Computed values

Y2Pd3CuGe4 (space group P-4m2) by DFT (r2SCAN) => occupation n_4s per Ge atom 1.4, occupied Ge 4s band center relative to the Fermi level -9.00 eV, occupation n_4p per Ge atom 3.0, occupied Ge 4p band center relative to the Fermi level -3.41 eV
La₂PtZnIn (space group P2₁/m) by DFT (r2SCAN) => ρ × λ (worst axis) 38.9 ×10⁻¹⁶ Ω m²
TaNO (space group C2/m), +1.6% (100) biaxial strain by hybrid DFT (HSE06) => a 12.91 Å, b 3.915 Å, lattice parameter c 6.814 Å, crystal density 8.589 g cm⁻³, average nearest-neighbor distance 1.949 Å, minimum first-shell distance around O 1.919 Å [measured: TaNO (C2/m): a = 12.931, b = 3.874, c = 6.698 Å (powder X-ray diffraction, on the paper's own axes)]
Rb₂PtCl₆(110) covered by KAs(001) by r2SCAN+rVV10 => W_sep 0.867 J m-2, shortest interatomic distance across the interface 2.89 Å, dipole potential step across the interface -3.40 eV
CsMnSe₂ (space group Immm) by r2SCAN+rVV10 => E(VB) − E(VB−1) in the spin channel of the valence-band maximum 0.02 eV
AgAuI₂Cl₂ (space group C2/c) by hybrid DFT (HSE06) => theoretical direct gap E_g^dir 1.67 eV, theoretical fundamental gap including spin–orbit effects 1.41 eV, theoretical smallest same-k valence-to-conduction gap with SOC 1.52 eV
SnTc2O8 (space group P-3) by the Bethe-Salpeter equation (on r2SCAN's bands) => Bethe-Salpeter binding energy E_b of the first singlet exciton 0.712 eV, first bright exciton energy above S_1 44 meV, offset above S_1 of the lowest singlet exciton that is not optically dark 44 meV, total oscillator strength density of the lowest-lying bright exciton 2.43 per nm³, first bright exciton's oscillator strength in its most strongly absorbed polarisation 3.6 per nm³, exciton singlet–triplet splitting 152.8 meV
ZrRhP (space group Pnma) by DFT (r2SCAN) => phonon band center 218 1/cm, Debye temperature from the mean phonon frequency 418 K, largest frequency gap in the phonon band structure 77 1/cm, vibrational zero-point energy 40.5 meV/atom, c_V(298 K) 0.300 J/(g K)
Zn₂Ti₃O₈ (space group P4̄), (1 0 1) slab by DFT (r2SCAN) => γ_surf 0.74 J m-2
Si(110) covered by CdGeAs₂(100) by r2SCAN+rVV10 => W_sep 1.68 J m-2, shortest interatomic distance across the interface 2.32 Å, dipole potential step across the interface -0.795 eV
CsPdGaF6 (space group P312) by hybrid DFT (HSE06) => theoretical direct gap E_g^dir 4.27 eV
Ag2TeI4 (space group I4/m) by AM05 => atomic volume 39.6 Å3/atom
CsNdO₂ (space group R3̄m), under an applied pressure of 4 GPa by SevenNet-0+D3(BJ) (machine-learned potential) => atomic volume 19.1 Å3/atom [measured: CsNdO2 (P63/mmc) at ambient pressure: volume 20.03 Å³/atom (diffraction)]
Al (space group P-62m) by DFT (r2SCAN) => ρ × λ (worst axis) 6.79 ×10⁻¹⁶ Ω m²
monoclinic hafnium oxide, Si-S pair (Si_Hf–S_O) by hybrid DFT (HSE06) (remark: S_O–Si_Hf(+4) has rearranged away from the named sites; a level of S_O–Si_Hf may be missing) => metastable charge-state transition level (4+/3+) referenced to the VBM 3.37 eV, metastable charge-state transition level (4+/3+) under the CBM 2.31 eV
Hf₂AuAl₂ (space group C2/m) by DFT (r2SCAN) => plasma energy ħω_p 3.27 eV, square root of the mean-square Fermi velocity 4.68 ×10⁵ m/s, ρλ 22.4 ×10⁻¹⁶ Ω m², minimum plasma frequency 2.85 eV, Drude plasma energy (maximum over directions) 3.76 eV, ρ × λ (best axis) 17.4 ×10⁻¹⁶ Ω m²